Within HSE06, WDyB4 (space group Pbam, orthorhombic) (remark: 4f levels left out) is found to have a theoretical bandgap energy of 0.38 eV.
Rb4GeP4S12 (space group C2/c, monoclinic) was studied in HSE06, where its theoretical bandgap energy equals 3.16 eV. In the lab, Rb4GeP4S12 (monoclinic) shows a band gap of 3.0 eV.
Within HSE06, TeS (space group P1, triclinic) is found to have a theoretical bandgap energy of 1.25 eV.
Within BEEF-vdW, Mg2Y3Ag (space group P4/mmm) is found to have a theoretical bandgap energy of 0.00 eV.
hcp Au (uniaxially strained by +0.5% along [11-20]) was studied in HSE12s, where its theoretical bandgap energy equals 0.00 eV. In experiments on unstrained Au (Fm-3m), the band gap is 0 eV (a metal, no gap).
Cs2NaPu3O12 (space group R-3m) was studied in r2SCAN+U, where its theoretical bandgap energy equals 1.35 eV.
NpCaBr6 (space group C2/m, monoclinic) was studied in HSE06, where its theoretical bandgap energy equals 2.94 eV.
CsAsN2 (space group Fd-3m, cubic) was studied in N12-SX, where its theoretical bandgap energy equals 1.55 eV.
A (11-20)-oriented surface of AlB3As4 (space group R3m, rhombohedral) (3.5 Å thin film) was studied in r2SCAN, where its theoretical bandgap energy equals 1.76 eV.
Within HSE06, RhYSe (space group F-43m, cubic) (constrained to the YRhTe lattice) is found to have a theoretical bandgap energy of 0.00 eV.
linnaeite (Co3S4) was studied in HSE06, where its theoretical bandgap energy equals 1.73 eV.
Within HSE06, Mn2CdPbF8 (space group Cmmm, orthorhombic) is found to have a theoretical bandgap energy of 4.32 eV.